First-principles data

Compound  Symmetry  Case  Theory  Remark  Result  expt.
Ag5CuSn2  Pm  +1% uniaxial strain along [010]  PET-OMat-S (machine-learned potential)  -  strain energy 0.240 meV/atom; uniaxial stress (+ tensile, − compressive) 0.408 GPa  -
hexagonal Ba₈PdP  P6̄m2, #187  -  r2SCAN  -  highest magnetic moment on any atom 0.07 Bohr magnetons; magnetization 0.01 T; Fermi-level spin polarization magnitude 49 %  -
marcasite-type FeSe₂  -  -  PBEsol  -  Voigt–Reuss–Hill shear modulus 102.9 GPa; isotropic Young's modulus in the Voigt–Reuss–Hill (VRH) scheme 247.6 GPa; maximum zone-centre vibrational frequency of the computational cell 326.7 cm⁻¹; Poisson's ratio νH in the Hill approximation 0.203; vL (polycrystal) 6.096 km s⁻¹; aggregate shear-wave velocity VS 3.720 km s⁻¹  -
tetragonal SrPo₆Te₂  P4/nmm, #129  -  r2SCAN, for the best-conducting or the mean polarisation  -  first plasmon energy Ep (best-conducting or mean polarisation) 4.66 eV  -
LiRhPtAl  F-43m  -  PBEsol  -  phonon-limited resistivity along the most conductive direction at 300 K 2.90 μΩ-cm; ρ_max/ρ_min over crystal directions 1.00; ρph(77 K) from Ziman's resistivity formula 0.41 μΩ-cm; phonon-limited TCR at 300 K 0.38 % per K; electron mean free time in the Drude model at 300 K 38.4 fs; PBEsol plasma energy 6.63 eV  -
monoclinic Rb₄P₂S₆  C2/m, #12  -  r2SCAN  -  formation energy per atom -1.08 eV/atom  -
orthorhombic VCrAs₂  Pmn2₁, #31  -  PBEsol  -  theoretical band gap 0.00 eV  -
Sc3PbB  Pm-3m  -  r2SCAN  -  magnetization M 0.00 Bohr magnetons per atom  -
orthorhombic ZrTaSi  Ima2, #46  -  PBEsol  without LO-TO splitting  highest-frequency Γ mode without LO–TO splitting 399 cm⁻¹  -
1T-PdTe₂  -  -  r2SCAN  -  minimum optical phonon frequency ω_min at the Γ point (imaginary modes negative) 75.27 cm⁻¹; 300 K lattice-scattering resistivity in the basal plane 22.45 μΩ-cm; ρph(300 K) along c 26.82 μΩ-cm; electron-phonon mass enhancement parameter λ 0.558; mean free path of electrons at 300 K 6.772 nm  resistivity 70 μΩ cm (CdI2-type, single crystal, in the basal plane, 300 K, electrical transport), resistivity 60 μΩ cm (CdI2 type, ceramic, 300 K, electrical resistivity), electron–phonon coupling constant 0.572 (by McMillan's formula, McMillan equation)
hexagonal LiCaBO₃  P6̄, #174  -  r2SCAN  -  magnetization M 0.00 Bohr magnetons per atom  -
400 °C-annealed GaSb with an AlSb content of 25% and zinc doping of 10^20.6 cm⁻³ (growth conditions: 700 °C, anion share 0.75, 10^−1 bar hydrogen)  -  -  VASP (PBEsol)  -  log₁₀ of the hole density in cm⁻³ 20.60  -
cubic Pt₃Ga₄Sn₃  Im3̄m, #229  -  r2SCAN  -  magnetization M 0.00 Bohr magnetons per atom  -
monoclinic KIrF₅  C2/c, #15  -  r2SCAN  -  formation energy per atom -2.15 eV/atom  -
monoclinic Si₂N₂IBr  C2, #5  -  r2SCAN+rVV10  -  mass density 3.99 g/cm3; E_compound − E_competing phases 40 meV/atom; cohesive energy 4.70 eV/atom  -
triclinic Be₂PO₂F₅  P1, #1  -  PBE  -  magnetization M 0.00 Bohr magnetons per atom  -